Formula & Space group & System & Theory & Result & measured \\
\hline
hafnium nickel phosphide HfNiP & P-6m2, no. 187 & - & DFT (r2SCAN) & avg. Bader charge (Hf) 1.81 e; avg. Bader charge (Ni) -0.64 e; avg. Bader charge (P) -1.17 e & - \\
rubidium aluminum fluoride RbAlF$_4$ & I4/mcm, no. 140 & - & DFT (r2SCAN) & volume per atom 14.2 Å³/atom & RbAlF4 (P4/mbm): volume = 13.75 Å³/atom (diffraction) \\
scandium titanium nitride Sc$_4$TiN$_5$ & R-3m, no. 166 & spin-orbit: if heavy & anisotropic Eliashberg theory in r2SCAN & T$_c$ (anisotropic Eliashberg, r2SCAN, any SOC correction included) 0.5 K & - \\
C17H10Br2O4S & P-1 & - & r2SCAN+rVV10 & E_above_hull 307 meV atom⁻¹; E$_{coh}$ 5.19 eV/atom; crystal density 1.99 g/cm³ & - \\